Computed values

CaPdPt2O6 [Cmmm], (131) face, O termination above PdPt, from the bulk band edges by r2SCAN -> surface electron affinity 4.26 eV
InGeSe [R-3m] by optB86b-vdW -> step in the vacuum level across a free layer 0.00 eV
CuP10 [P-1] by r2SCAN+rVV10 shifted to the HSE06 gap -> refractive index at 589 nm (at 13° from a) 3.26, refractive index at 589 nm (at 37° from b) 3.70, refractive index at 589 nm (at 54° from c) 3.97
NaGaGeTe3 [Cmcm] by r2SCAN+rVV10 -> absorption of a small sphere in water (400 to 700 nm) 6.2 μm²/μm³, absorption of a small sphere in water (700 to 1350 nm) 0.87 μm²/μm³
titanium monosilicide (001) (Pnma)/ytterbium(111) (Fm-3m) by r2SCAN+rVV10 -> work of separation 2.37 J/m², shortest distance across 2.90 Å
CuCNS [P6_3mc] by HSE06+D3(BJ) -> computed widest gap near the Fermi level 3.215 eV, computed gap between filled and empty levels 3.215 eV [measured: band gap = 3.6 eV]
CaCu2Si2 [I4/mmm] by r2SCAN -> mean on site force constant (Ca) 92 N/m, mean on site force constant (Cu) 92 N/m, mean on site force constant (Si) 151 N/m
Al4O3 [P2_1/m], spin-restricted by r2SCAN -> formation energy -2.22 eV per atom
ZrCoSi [Cmcm] by r2SCAN+rVV10 -> density of states within about 0.4 eV of the Fermi level 0.526 states/eV per atom
a-Zr29.7Ti3.7O66.7 by r2SCAN+rVV10 (remark: a learned potential made the glass) -> density 5.39 g/cm³
Ga3AlSe2S2 [P3m1] by HSE06+D3 -> volume 23.6 Å³ per atom
Cmcm Al2TiO5(010) on P-3m1 ZrS2(0001) by r2SCAN+rVV10 with HSE06 band edges -> valence offset (film less substrate) -2.43 eV, conduction offset (film less substrate) 0.622 eV
Ba2ZnAsSb [P2_1/m] by r2SCAN -> computed band gap 0.63 eV
Ta2GaC [R3m] by LDA (remark: doubtful: it includes the strain energy of another functional's geometry) -> formation energy -0.57 eV per atom
sidorenkite (Na3Mn(CO3)(PO4)) by r2SCAN+U -> vibrational free energy (50 K) 83 meV/atom, vibrational free energy (100 K) 81 meV/atom, vibrational free energy (200 K) 71 meV/atom, vibrational free energy (298 K) 53 meV/atom, vibrational free energy (600 K) -34 meV/atom, vibrational free energy (1000 K) -201 meV/atom
YAuSnTe3 [Cmcm] by r2SCAN+rVV10 -> interband onset 0.97 eV, sunlight absorbed by an opaque piece 52 %, daylight through a 10 nm film 17 %, width of hyperbolic range 0.00 eV, mean interband ε2 from 800 to 2500 nm 3.3
Na5MoNO4 [Cmcm], C replacing N, 1 out of 4 by LDA (remark: doubtful: differences from other cells or methods may come from unequal k-meshes, smearings or other settings) -> largest spin moment on one atom 0.620 μB
Li14Rh3Be2H11 [I4mm] by r2SCAN (remark: the magnetic order is undecided) -> largest atomic moment 0.06 μB, magnetisation 0.01 T, size of the spin polarisation at Fermi level 4 %, lead of parallel spins over the best other order 1 meV per magnetic atom
NaLaSiO4 [Pnma] by r2SCAN shifted to the HSE06 gap -> refractive index at long wavelengths 1.75, electronic permittivity 3.08, refractive index at 589 nm 1.78, birefringence at long wavelengths 0.038, birefringence at 589 nm 0.039, Abbe number 52 [measured: NaLaSiO4 (hexagonal): refractive index = 1.867 (at 589 nm, in the basal plane)]
SrSO4 [Cmcm] by r2SCAN -> bulk over shear modulus 2.36, longitudinal sound speed 5.08 km/s, transverse sound speed 2.64 km/s, mean sound speed 2.96 km/s, Debye temperature 361 K, minimum lattice thermal conductivity 0.97 W/(m K) [measured: SrSO4 (celestite, Pnma): longitudinal speed of sound = 5.02 km/s (isotropic polycrystalline average), transverse speed of sound = 2.33 km/s]
FeNi3Ge [C2/c] by r2SCAN -> electrons per atom (filled shells, Fe 3d) 6.6, band centre from the Fermi level (filled shells, Fe 3d) -3.62 eV, electrons per atom (filled shells, Ni 3d) 8.9, band centre from the Fermi level (filled shells, Ni 3d) -2.30 eV, electrons per atom (filled shells, Ge 4s) 1.5, band centre from the Fermi level (filled shells, Ge 4s) -10.23 eV
LuAgSi [P-62m] by r2SCAN -> resistivity at 300 K 64.0 μΩ cm
CuNi6S8 [R-3] by r2SCAN -> magnetisation 0.12 T, spin polarisation at Fermi level 32 %
Fe6Al2B [Fm-3m] by r2SCAN -> field gradient Vzz (Fe) -5.48 ×10²¹ V/m², field gradient's asymmetry (Fe) 0.00, field gradient Vzz (Al) 0.00 ×10²¹ V/m², field gradient Vzz (B) 0.00 ×10²¹ V/m²